Computed values

Within r2SCAN+rVV10, Zr2BCl2 [P-3m1] is found to have an E_f of -1.7 eV per atom.
the Co-Pt-Cu compound CoPt2Cu [P2/m] was studied in GGA-PBEsol, where its E_f equals 0.0 eV per atom.
LiAc2TaO6 [P21/c] was studied in r²SCAN, where its E_f equals -3.4 eV per atom.
Within r2SCAN+rVV10, HfGeF8 [Cccm] is found to have an E_f of -3.3 eV per atom.
Within r2SCAN+rVV10, K2SiH2F4 [Imm2] is found to have an E_f of -2.4 eV per atom.
Within SevenNet-l3i5 (machine-learned potential), the W-Nb compound WNb [Pm-3m] is found to have an E_f of -0.1 eV per atom.
Within r²SCAN, ThMnCuGe2 [P42/mmc] is found to have an E_f of -0.5 eV per atom.
Measurements on RuSi (phase not stated) find a formation enthalpy of -67 kJ/mol (298 K). Within SevenNet-0 (machine-learned potential), CsCl-type RuSi [Pm-3m] is found to have an E_f of -0.6 eV per atom.
beta-NiZn [Pm-3m] (ISPIN = 1) was studied in r²SCAN, where its E_f equals -0.2 eV per atom.
Within GGA-PBE, the Lu-In compound Lu3In5 [Cmcm] is found to have an E_f of -0.4 eV per atom.
When YAl3 (P63/mmc) is measured, the formation enthalpy is -186 kJ/mol (at 298 K, by high-temperature Calvet calorimetry). Within r²SCAN, L12 yttrium trialuminide [Pm-3m] is found to have an E_f of -0.4 eV per atom.
Measurements on MgO (Fm-3m) find a formation enthalpy of -612 kJ/mol (298 K). Within GGA-PBEsol, magnesium monoxide [R-3m] is found to have an E_f of -2.7 eV per atom.
yttrium hafnate [Ama2] was studied in r²SCAN, where its E_f equals -3.8 eV per atom.
the thallium iridium bromide TlIrBr6 [R-3] was studied in rev-vdW-DF2, where its E_f equals -0.3 eV per atom.
In6CrO12 [R-3] was studied in r²SCAN, where its E_f equals -1.7 eV per atom.
Within GGA-PBE, the Ta-Ni-Be compound TaNi2Be [Fm-3m] is found to have an E_f of -0.2 eV per atom.
Within r2SCAN+rVV10, NaSi2P3 [Cmc2_1] is found to have an E_f of -0.3 eV per atom.
In the lab, TiO (phase not stated) shows a formation enthalpy of -520 kJ/mol, or -2.69 eV/atom. ε-titanium(II) oxide was studied in SCAN (remark: doubtful: it includes the strain energy of another functional's geometry), where its E_f equals -2.9 eV per atom.
the sodium palladium chloride Na2PdCl5 [P-1] was studied in r²SCAN, where its E_f equals -1.3 eV per atom.
BaP2N4 [Ima2] was studied in r²SCAN, where its E_f equals -1.0 eV per atom.
the Sr-Ca-Pb compound Sr2Ca3Pb3 [P6_3/mcm] was studied in r2SCAN+rVV10, where its E_f equals -0.6 eV per atom.
In the lab, GaSb (F-43m) shows a formation enthalpy of -41.8 kJ/mol (298 K). gallium(III) antimonide [Pa-3] was studied in PBE+D3(BJ), where its E_f equals 0.0 eV per atom.
Sn3TeSe5 [P31m] was studied in r2SCAN+rVV10, where its E_f equals -0.4 eV per atom.
the potassium copper molybdenum chloride KCu2Mo2Cl9 [P1] was studied in r²SCAN, where its E_f equals -1.1 eV per atom.
Within r²SCAN, Bi2TaO4(AsO4) [I-4] is found to have an E_f of -1.9 eV per atom.
Within r2SCAN+rVV10, the calcium magnesium telluride CaMgTe2 [Pmc2_1] is found to have an E_f of -1.3 eV per atom.
Within r²SCAN, the tungsten iron phosphide W6FeP2 [P-4m2] (ISPIN = 1) is found to have an E_f of -0.1 eV per atom.
Within r²SCAN, Nb4Ru2CN [P-3m1] is found to have an E_f of -0.5 eV per atom.
Within r2SCAN+U, the silver manganese fluoride Ag3Mn2F7 [I4/mmm] is found to have an E_f of -2.0 eV per atom.
the rubidium thallium lead sulfide RbTl3PbS3 [P2_1/m] was studied in r2SCAN+rVV10, where its E_f equals -0.7 eV per atom.
Within r2SCAN+rVV10, Li2Al2SeSCl4 [C2] is found to have an E_f of -1.7 eV per atom.
Within r2SCAN+rVV10, PdBrCl [I-4] is found to have an E_f of -0.6 eV per atom.